Calculated properties

According to G0W0 from r²SCAN, dibismuth tetroxide (C2/c, monoclinic) (start: r²SCAN) has a least direct gap by G0W0 from r2SCAN of 2.62 eV and an excess of the least direct gap over the band gap by G0W0 from r2SCAN of 0.09 eV. Experimentally, BiO2 (C2/c) has an optical gap of 2.0 eV (at an unstated temperature).